DFT results

When Ni$_2$RhCu$_5$ [C2/m] is calculated with DFT (r2SCAN), the electric field gradient V$_{zz}$ at Ni is -1.66 ×10²¹ V/m², the EFG asymmetry (Ni) is 0.27, the unsigned quadrupole coupling constant (QCC) of Ni is 6.50 MHz, the highest nuclear quadrupole resonance frequency of nickel is 3.29 MHz, the electric field gradient V$_{zz}$ at Rh is -3.65 ×10²¹ V/m² and the EFG asymmetry (Rh) is 0.19.
We ran DFT (r2SCAN) on Pd8PtSb2 [Immm] and found that its electric field gradient V$_{zz}$ at Sb is -1.20 ×10²¹ V/m², its EFG asymmetry (Sb) is 0.90, its unsigned quadrupole coupling constant (QCC) of Sb is 15.8 MHz and its highest nuclear quadrupole resonance frequency of antimony is 4.24 MHz.
When Cs$_3$K(O$_2$)$_3$ [R-3c] is calculated with DFT (r2SCAN), the electric field gradient V$_{zz}$ at Cs is -7.21 ×10²¹ V/m², the EFG asymmetry (Cs) is 0.74, the unsigned quadrupole coupling constant (QCC) of Cs is 0.598 MHz, the highest nuclear quadrupole resonance frequency of cesium is 0.121 MHz, the electric field gradient V$_{zz}$ at K is -0.85 ×10²¹ V/m² and the EFG asymmetry (K) is 0.00.
We ran DFT (r2SCAN) on BaSrHfZrO$_6$ [P2$_1$] and found that its electric field gradient V$_{zz}$ at Ba is -4.41 ×10²¹ V/m², its EFG asymmetry (Ba) is 0.23, its unsigned quadrupole coupling constant (QCC) of Ba is 25.2 MHz, its highest nuclear quadrupole resonance frequency of barium is 12.7 MHz, its electric field gradient V$_{zz}$ at Sr is -3.35 ×10²¹ V/m² and its EFG asymmetry (Sr) is 0.07.
When PdH2I8 [P-1] is calculated with r2SCAN+rVV10, the electric field gradient V$_{zz}$ at H is 1.20 ×10²¹ V/m², the EFG asymmetry (H) is 0.03, the unsigned quadrupole coupling constant (QCC) of H is 0.083 MHz and the highest nuclear quadrupole resonance frequency of hydrogen is 0.063 MHz.
We ran DFT (r2SCAN) on NaTm(SO4)2 [P21/m] and found that its electric field gradient V$_{zz}$ at Na is -1.45 ×10²¹ V/m², its EFG asymmetry (Na) is 0.84, its unsigned quadrupole coupling constant (QCC) of Na is 3.64 MHz and its highest nuclear quadrupole resonance frequency of sodium is 2.02 MHz.
We ran DFT (r2SCAN) on SrAu$_4$Ge$_2$ [C2/m] and found that its electric field gradient V$_{zz}$ at Sr is 2.71 ×10²¹ V/m², its EFG asymmetry (Sr) is 0.89, its unsigned quadrupole coupling constant (QCC) of Sr is 20.0 MHz, its highest nuclear quadrupole resonance frequency of strontium is 3.10 MHz, its electric field gradient V$_{zz}$ at Ge is 6.36 ×10²¹ V/m² and its EFG asymmetry (Ge) is 0.27.
We ran DFT (r2SCAN) on Cs$_3$Ca$_2$CdF$_9$ [P-3m1] and found that its electric field gradient V$_{zz}$ at Ca is 0.00 ×10²¹ V/m² and its electric field gradient V$_{zz}$ at Cd is 0.00 ×10²¹ V/m².
We ran DFT (r2SCAN) on Ca$_3$Pd$_8$Ga [R3m] and found that its electric field gradient V$_{zz}$ at Ga is -4.63 ×10²¹ V/m², its EFG asymmetry (Ga) is 0.00, its unsigned quadrupole coupling constant (QCC) of Ga is 19.2 MHz and its highest nuclear quadrupole resonance frequency of gallium is 9.58 MHz.
When Ti5GaSb2 [I4/mcm] is calculated with DFT (r2SCAN), the electric field gradient V$_{zz}$ at Ga is 4.49 ×10²¹ V/m², the EFG asymmetry (Ga) is 0.00, the unsigned quadrupole coupling constant (QCC) of Ga is 18.6 MHz, the highest nuclear quadrupole resonance frequency of gallium is 9.28 MHz, the electric field gradient V$_{zz}$ at Sb is 12.8 ×10²¹ V/m² and the EFG asymmetry (Sb) is 0.72.
We ran r2SCAN+rVV10 on Ba$_4$GeSb$_4$ [P4$_2$/nmc] and found that its electric field gradient V$_{zz}$ at Ba is -3.93 ×10²¹ V/m², its EFG asymmetry (Ba) is 0.62, its unsigned quadrupole coupling constant (QCC) of Ba is 22.4 MHz, its highest nuclear quadrupole resonance frequency of barium is 11.9 MHz, its electric field gradient V$_{zz}$ at Ge is -0.07 ×10²¹ V/m² and its EFG asymmetry (Ge) is 0.00.
We ran DFT (r2SCAN) on LiC6 [P6/mmm] and found that its electric field gradient V$_{zz}$ at Li is 0.08 ×10²¹ V/m², its EFG asymmetry (Li) is 0.00, its unsigned quadrupole coupling constant (QCC) of Li is 0.079 MHz, its highest nuclear quadrupole resonance frequency of lithium is 0.039 MHz, its electric field gradient V$_{zz}$ at C is 0.91 ×10²¹ V/m² and its EFG asymmetry (C) is 0.06. Measurements on LiC6 (P6/mmm) find a quadrupole coupling of 0.046 MHz (for Li, for ⁷Li, by nuclear magnetic resonance, on lithium-intercalated highly oriented pyrolytic graphite).
When La$_2$RhIr$_4$Ge$_3$ [P-4m2] is calculated with DFT (r2SCAN), the electric field gradient V$_{zz}$ at La is 3.26 ×10²¹ V/m², the EFG asymmetry (La) is 0.89, the unsigned quadrupole coupling constant (QCC) of La is 16.2 MHz, the highest nuclear quadrupole resonance frequency of lanthanum is 3.18 MHz, the electric field gradient V$_{zz}$ at Rh is 2.56 ×10²¹ V/m² and the EFG asymmetry (Rh) is 0.00.
When Ag$_2$CoCl$_4$ [I-42m] is calculated with r2SCAN+U+rVV10, the electric field gradient V$_{zz}$ at Cl is -7.15 ×10²¹ V/m², the EFG asymmetry (Cl) is 0.30, the unsigned quadrupole coupling constant (QCC) of Cl is 14.1 MHz and the highest nuclear quadrupole resonance frequency of chlorine is 7.17 MHz.
We ran DFT (r2SCAN) on Ti$_6$Zn$_5$Al [Cmmm] and found that its electric field gradient V$_{zz}$ at Al is -0.09 ×10²¹ V/m², its EFG asymmetry (Al) is 0.51, its unsigned quadrupole coupling constant (QCC) of Al is 0.320 MHz and its highest nuclear quadrupole resonance frequency of aluminum is 0.092 MHz.
We ran DFT (r2SCAN) on Pd$_3$PtCu$_3$ [R-3] and found that its electric field gradient V$_{zz}$ at Pd is 0.55 ×10²¹ V/m², its EFG asymmetry (Pd) is 0.44, its unsigned quadrupole coupling constant (QCC) of Pd is 8.74 MHz, its highest nuclear quadrupole resonance frequency of palladium is 2.53 MHz, its electric field gradient V$_{zz}$ at Cu is 1.50 ×10²¹ V/m² and its EFG asymmetry (Cu) is 0.43.
We ran r2SCAN+U on cobaltous fluoride [Pnma] and found that its electric field gradient V$_{zz}$ at Co is 8.94 ×10²¹ V/m², its EFG asymmetry (Co) is 0.43, its unsigned quadrupole coupling constant (QCC) of Co is 90.8 MHz and its highest nuclear quadrupole resonance frequency of cobalt is 19.1 MHz.
When CaY$_2$ScSe$_4$ [P2/m] is calculated with DFT (r2SCAN), the electric field gradient V$_{zz}$ at Ca is -0.14 ×10²¹ V/m², the EFG asymmetry (Ca) is 0.18, the unsigned quadrupole coupling constant (QCC) of Ca is 0.141 MHz, the highest nuclear quadrupole resonance frequency of calcium is 0.030 MHz, the electric field gradient V$_{zz}$ at Sc is 0.18 ×10²¹ V/m² and the EFG asymmetry (Sc) is 0.88.
When PbCu$_2$F$_6$ [C2/m] is calculated with r2SCAN+U, the electric field gradient V$_{zz}$ at Pb is 10.6 ×10²¹ V/m², the EFG asymmetry (Pb) is 0.71, the electric field gradient V$_{zz}$ at Cu is -24.6 ×10²¹ V/m², the EFG asymmetry (Cu) is 0.01, the unsigned quadrupole coupling constant (QCC) of Cu is 131 MHz and the highest nuclear quadrupole resonance frequency of copper is 65.6 MHz.
When LiYBe2H8 [P-3m1] is calculated with DFT (r2SCAN), the electric field gradient V$_{zz}$ at Be is 0.28 ×10²¹ V/m², the EFG asymmetry (Be) is 0.00, the unsigned quadrupole coupling constant (QCC) of Be is 0.358 MHz and the highest nuclear quadrupole resonance frequency of beryllium is 0.179 MHz.
We ran DFT (r2SCAN) on Ti$_2$MoCu [P4/mmm] and found that its electric field gradient V$_{zz}$ at Ti is 2.08 ×10²¹ V/m², its EFG asymmetry (Ti) is 0.00, its unsigned quadrupole coupling constant (QCC) of Ti is 12.4 MHz, its highest nuclear quadrupole resonance frequency of titanium is 2.66 MHz, its electric field gradient V$_{zz}$ at Mo is 8.63 ×10²¹ V/m² and its EFG asymmetry (Mo) is 0.00.
We ran r2SCAN+rVV10 on AuTl2LiTe2 [Ibam, orthorhombic] and found that its electric field gradient V$_{zz}$ at Li is -0.011 ×10²¹ V/m², its unsigned quadrupole coupling constant (QCC) of Li is 0.011 MHz, its highest nuclear quadrupole resonance frequency of lithium is 0.006 MHz, its electric field gradient V$_{zz}$ at Tl is 4.97 ×10²¹ V/m² and its EFG asymmetry (Tl) is 0.44.
When Y$_2$Al$_2$GeSi [Amm2] is calculated with DFT (r2SCAN), the electric field gradient V$_{zz}$ at Al is -1.91 ×10²¹ V/m², the EFG asymmetry (Al) is 0.35, the unsigned quadrupole coupling constant (QCC) of Al is 6.77 MHz, the highest nuclear quadrupole resonance frequency of aluminum is 1.98 MHz, the electric field gradient V$_{zz}$ at Ge is 5.91 ×10²¹ V/m² and the EFG asymmetry (Ge) is 0.82.
We ran r2SCAN+rVV10 on InAgRb2Cl6 double perovskite and found that its electric field gradient V$_{zz}$ at Rb is 0.00 ×10²¹ V/m², its electric field gradient V$_{zz}$ at Ag is 0.00 ×10²¹ V/m², its electric field gradient V$_{zz}$ at In is 0.00 ×10²¹ V/m², its electric field gradient V$_{zz}$ at Cl is 13.5 ×10²¹ V/m², its EFG asymmetry (Cl) is 0.00 and its unsigned quadrupole coupling constant (QCC) of Cl is 26.6 MHz.